First-principles data

Experimentally, Cu2CdSnS4 (I-42m) has a band gap of 1.45 eV and a band gap of 1.38 eV. Within HSE06, stannite Cu2CdSnS4 (I-42m) is found to have a calculated least direct gap of 1.09 eV and a calculated band gap with spin-orbit coupling of 1.08 eV. Within r²SCAN+rVV10, C8H11N3O6S (P-1) is found to have an electron effective mass of 5.70 electron masses. AuAsS (Pca21) was studied in r²SCAN+rVV10, where its elastic constant (C11) equals 36.4 GPa, its elastic constant (C12) equals 23.2 GPa, its elastic constant (C13) equals 31.2 GPa, its elastic constant (C22) equals 179 GPa, its elastic constant (C23) equals 26.5 GPa and its elastic constant (C33) equals 145 GPa. Within r²SCAN+rVV10, non-crystalline aluminum silicon oxide (Al0.91Si0.09O1.545) (remark: a learned potential made the glass) is found to have a density of 3.168 g/cm³, a Young's modulus of 160.345 GPa, a mean coordination of the cations of 4.553, a mean bond length of 1.798 Å and a formation energy of -3.200 eV/atom. Ca3PtAl3 (C2/m) was studied in r²SCAN, where its reflectance (450 nm) equals 56 %, its reflectance (550 nm) equals 61 %, its reflectance (633 nm) equals 63 % and its reflectance (650 nm) equals 65 %. Within r²SCAN, CaYO4B (Pnma) is found to have a highest polar longitudinal frequency of 1364 cm-1. Within HSE06+SOC, RhSbS4 (C2/m) is found to have a undoped conductivity over relaxation time (best conducting, 900 K) of 0.00041 ×10¹⁸ per Ω m s, a undoped conductivity over relaxation time (second, 900 K) of 0.00036 ×10¹⁸ per Ω m s and a undoped conductivity over relaxation time (third, 900 K) of 0.00030 ×10¹⁸ per Ω m s. Within r²SCAN, InReZr2 (P4/mmm) is found to have a density of 10.03 g/cm³, an energy above competing phases of 15 meV/atom, a cohesive energy of 5.72 eV/atom and a states at Fermi level of 0.26 per eV per atom. Within r²SCAN, InSb3P6O24 (Pc) is found to have an electron effective mass of 0.75 electron masses. AlRu3YSb (P-6m2) was studied in MGGAC (remark: doubtful), where its density of states within about 0.2 eV of the Fermi level equals 0.741 states/eV per atom. Within r²SCAN, Sc8PSe4S3 (R-3m) is found to have an interband ε2 (0.5 eV) of 43, an interband ε2 (0.75 eV) of 12, an interband ε2 (1 eV) of 7.0, an interband ε2 (1.25 eV) of 17, an interband ε2 (1.5 eV) of 13 and an interband ε2 (2 eV) of 5.0. As incorporated on Ge or Si sites at the SiO2/Si0.5Ge0.5(001) heterojunction interface (impurity sheet density 0.81×10¹⁴ cm⁻²) was studied in r²SCAN (remark: an idealized interface; this method failed its lab check), where its segregation energy (from the interior of Si0.5Ge0.5) equals -0.12 eV.